DFT results

| Compound | Symmetry | Case | Theory | Remark | Result | experiment |
|---|---|---|---|---|---|---|
| monoclinic Mo1 Ta3 | P21/m | - | PET-OMat-S (machine-learned potential) | - | formation energy -0.1 eV per atom | - |
| Ge | - | H at an interstitial site neighboring a substitutional B dopant (H_i–B_Ge) | r²SCAN | - | binding energy (positive if they attract) (B_Ge(-1) + H_i(+1) → B_Ge–H_i(0)) 0.80 eV | - |
| Al5O6(BO3) | Cmc21 | - | r²SCAN | - | bulk over shear modulus 2.07; longitudinal sound speed 9.88 km/s; transverse sound speed 5.36 km/s; mean sound speed 5.98 km/s; Debye temperature 802 K; minimum lattice thermal conductivity 2.3 W/(m K) | - |
| tetragonal Ga1 O6 Ru1 Sb1 | P42nm | - | r²SCAN | - | quadrupole coupling size (Ru) 203 MHz; highest NQR line (Ru) 60.8 MHz; field gradient Vzz (Sb) 5.90 ×10²¹ V/m²; field gradient's asymmetry (Sb) 0.31; quadrupole coupling size (Sb) 77.5 MHz; highest NQR line (Sb) 22.8 MHz | - |
| orthorhombic Ag1 Ga1 Se1 Te1(011) surface | I212121 | Ag-terminated, with Te beneath, from the bulk band edges | r²SCAN+rVV10 | - | surface electron affinity 4.4 eV | - |
| hexagonal Cl1 Co1 H1 O1 | P63mc | Fe atom occupying a Co lattice site (Fe_Co), 12.5% Fe-doped | PBEsol+DMFT | - | largest lasting moment of a d shell in the paramagnet 3.866 μB; largest instantaneous moment of a d shell 3.883 μB | - |
| cubic Au1 N1 Zr3 | Pm-3m | - | r²SCAN | - | states at the Fermi level per eV per atom of its element (Zr 4d) 0.83; states at the Fermi level per eV per atom of its element (Au 5d) 0.17; states at the Fermi level per eV per atom of its element (N 2p) 0.052 | - |
| monoclinic Al4 Na1 O27 Re4 W3 | Pc | - | r²SCAN | - | least plasma energy over polarisations 0.00 eV; ratio of the second-greatest to the greatest of the three principal plasma energies 0.98; share of sunlight that a flat surface absorbs 47 %; transmittance of daylight through a film 10 nm thick 97 %; plasmonic quality −ε1/ε2 at 633 nm 0.00; reflectance at 633 nm 24 % | - |
| TiCoIn | P-62m | - | r²SCAN | - | colour CIELAB (L*) 81; colour CIELAB (a*) -1; colour CIELAB (b*) 0.00; colour CIELAB (C*) 1 | - |
| trigonal Ca2 O3 Yb1 | P-3m1 | - | HSE06 | - | calculated least direct gap 1.22 eV | - |
| trigonal Ce1 Li3 Sb2 | P-3m1 | - | r²SCAN | - | sizes of spin moments (with spin-orbit coupling, Ce) 1.05 μB | - |
| orthorhombic Mn1 P1 Ta1 | Pnma | - | r²SCAN | - | mean on site force constant (Ta) 202 N/m; mean on site force constant (Mn) 199 N/m; mean on site force constant (P) 239 N/m | - |
| rock-salt GeSe | Fm-3m | - | r²SCAN | - | elastic constant (C11) 174 GPa; elastic constant (C12) 6.7 GPa; elastic constant (C44) 34.6 GPa | - |
| tetragonal ordered Ba0.25Sr0.25Ca0.5S2 | P422 | - | M08-SO | - | calculated smallest direct gap 4.106 eV | - |
| double perovskite NaPr2IrO6 | - | - | r²SCAN | - | mean on site force constant (Na) 102 N/m; mean on site force constant (Pr) 180 N/m; mean on site force constant (Ir) 681 N/m; mean on site force constant (O) 180 N/m | - |
| orthorhombic Ge3 Ru2 Tm3 | Cmcm | - | PBEsol | - | bulk modulus 120 GPa | - |
| trigonal V5 W4 | P-3m1 | - | r²SCAN | - | states at Fermi level with spin-orbit coupling 1.00 per eV per atom; cohesive energy with spin-orbit coupling 6.01 eV/atom | - |
| Ca6GaAl | I4/mmm | - | r²SCAN | - | elastic constant (C11) 46.5 GPa; elastic constant (C12) 10.1 GPa; elastic constant (C13) 18.6 GPa; elastic constant (C33) 34.9 GPa; elastic constant (C44) 22.4 GPa; elastic constant (C66) 19.4 GPa | - |
| Sr2LaNbO6 | R-3 | - | mBEEF | - | mean electron effective mass 1.05 electron masses | - |
| rhombohedral Cr1 Mo2 O6 V1 | R3 | - | r²SCAN+U | - | elastic constant (C11) 304 GPa; elastic constant (C12) 153 GPa; elastic constant (C13) 170 GPa; elastic constant (C33) 290 GPa; elastic constant (C44) 110 GPa; elastic constant (C14) -11.4 GPa | - |
| monoclinic F6 Na2 Ni1 Zn1 | P21/c | - | r²SCAN+U | - | nearest neighbours (Ni–F) 2.01 Å; nearest neighbours (Zn–F) 2.02 Å; nearest neighbours (Na–F) 2.26 Å | - |
| monoclinic ordered AgInTe0.5Se1.5 | C2 | H at an interstitial site (H_i), at the defect's most favorable μ limit | r²SCAN+rVV10 with HSE06 band edges | - | formation energy with Fermi level in mid gap 1.31 eV | - |
| tetragonal Ge2 La1 Ru2 Sr1 | P4mm | - | r²SCAN+SOC | - | formation energy -0.6 eV per atom | - |
| triclinic C9H14EuN3O10S3 | P-1 | - | r²SCAN+rVV10 shifted to the HSE06 gap | - | refractive index at long wavelengths 1.77; electronic permittivity 3.13; refractive index at 589 nm 2.02; birefringence at long wavelengths 0.249; birefringence at 589 nm 0.527; onset of direct absorption at 1 per μm 2.13 eV | - |
| monoclinic Na2 Np1 O6 Sr3 | C2/m | - | r²SCAN+U | - | mean Bader basin volume (Na) 8.7 Å³; mean Bader basin volume (Sr) 16.7 Å³; mean Bader basin volume (Np) 17.1 Å³; mean Bader basin volume (O) 17.1 Å³ | - |
| TlPa2Cl8 | P-1 | - | r²SCAN+rVV10 | - | states at the Fermi level per eV per atom of its element (Tl 6s) 0.00; states at the Fermi level per eV per atom of its element (Tl 6p) 0.019; states at the Fermi level per eV per atom of its element (Pa 6d) 0.043; states at the Fermi level per eV per atom of its element (Pa 5f) 1.81; states at the Fermi level per eV per atom of its element (Cl 3p) 0.016 | - |
| tetragonal O3 W1 | P-421m | (100) plane strained biaxially by -2.25%, remaining dimensions unchanged | PET-OMat-S (machine-learned potential) | - | lowest optical phonon at the zone centre (negative if imaginary) 46.33 cm⁻¹ | - |
| PtGeO4 | P2/m | - | r²SCAN | - | formation energy -1.2 eV per atom | - |
| cubic Mn1 Rh2 Y1 | Fm-3m | - | r²SCAN | - | unscreened plasma energy of free electrons 4.55 eV; lowest plasmon 12.25 eV; plasmonic quality −ε1/ε2 at 633 nm 0.21; sunlight absorbed by an opaque piece 43 %; daylight through a 10 nm film 28 %; mean interband ε2 from 800 to 2500 nm 32 | - |
| orthorhombic Ba3 S1 Sn1 | Pnma | - | r²SCAN+rVV10 | - | calculated band gap 0.9 eV | - |
| monoclinic Li2MnO3 | - | - | r²SCAN+U | without LO-TO splitting | highest zone-center phonon frequency 647 cm⁻¹ | highest zone-centre phonon = 615 cm⁻¹ (monoclinic layered, powder, Raman spectroscopy) |
| fluorite-type PtAl2(110) surface | - | - | r²SCAN | - | surface energy 1.5 J/m² | - |